First-principles data

| Formula | Space group | System | Method | Remark | net magnetization [Bohr magnetons per atom] | experimental value |
|---|---|---|---|---|---|---|
| TiV2MoO6 | R3, no. 146 | -2.4% biaxial strain parallel to (11-20) | HSE06 | doubtful | 0.20 | - |
| FeIr2Zn | R-3m, no. 166 | up-up-down-down magnetic structure | AM05 | - | 0.00 | - |
| Li4Mn3Fe3Te2O16 | Cm | - | r²SCAN+U | - | 0.04 | - |
| Mn2CrTi3(PO4)6 | R3 | - | r²SCAN+U | - | 0.17 | - |
| Sc3Co2Ga7 | P2/m, no. 10 | - | r²SCAN | - | 0.00 | - |
| Fe2In3 | P-3m1, no. 164 | +1% biaxial strain parallel to (0001) | WC | - | 0.90 | - |
| PuB12 | Fm-3m, no. 225 | +3% uniaxial deformation along [001], cell otherwise fixed | HSE06 | - | 0.36 | - |
| CeIn3Cl6 | P21/c, no. 14 | - | r²SCAN+U | - | 0.10 | - |
| SrMg2Sb2 | P-3m1, no. 164 | - | r²SCAN | - | 0.00 | - |
| ScOBr | I4/m, no. 87 | - | r²SCAN+rVV10 | - | 0.00 | - |
| SrLu2Se4 | Pnma, no. 62 | - | r²SCAN | - | 0.00 | - |
| MnFe2Al | P4/mmm, no. 123 | - | HISS | - | 2.38 | MnFe2Al (Fm-3m): saturation moment per atom = 0.395 μB (magnetization) |
| MgTaTeO6 | P-31c | - | r²SCAN | - | 0.11 | - |
| BeSiN2 | P41212 | - | HSE06 | - | 0.00 | - |
| BaGa4Se7 | Pc, no. 7 | - | r²SCAN+rVV10 | - | 0.00 | - |
| γ-BiB3O6 | - | - | r²SCAN | - | 0.00 | - |
| Cs2TcI6 | Fm-3m, no. 225 | - | r²SCAN+rVV10 | - | 0.00 | - |
| LaMg2CrH8 | P-3m1 | - | r²SCAN | - | 0.00 | - |
| V3Mo3Al2 | R32, no. 155 | - | r²SCAN | - | 0.14 | - |
| GdTe2 | P4/nmm | +2% uniaxial strain along [001], other dimensions held | HSE06 | - | 2.33 | - |
| IrPdO4 | Cmmm, no. 65 | +0.75% biaxial strain parallel to (001) | BLYP | - | 0.02 | - |
| FrNpSe3 | Pm-3m | - | r²SCAN+rVV10 | - | 0.40 | - |
| Mn2Au3Sb3 | P31, no. 144 | - | r²SCAN+rVV10 | - | 1.06 | - |
| La3PtO7 | Cmcm | - | r²SCAN | - | 0.09 | - |
| LuDyO4 | Cm, no. 8 | - | HSE06 | - | 0.83 | - |
| Cs3Gd2Br9 | R-3c, no. 167 | - | r²SCAN+rVV10 | - | 0.00 | - |
| CoPdPt2 | R3m, no. 160 | - | r²SCAN | - | 0.80 | - |
| BaMgIrAl2 | P4/mmm, no. 123 | - | r²SCAN | - | 0.12 | - |
| MnFe6Co5 | Cmmm | - | r²SCAN | - | 2.44 | - |
| YMn2Ga2C | P4/mmm, no. 123 | - | vdW-DF-cx | - | 0.27 | - |
| Ta6Nb3Tl3N4 | P63/mcm | - | GGA-PBEsol | - | 0.00 | - |
| TiFe2Ge | Fm-3m | on the lattice of HfFe2Ge | TASK | doubtful | 0.98 | - |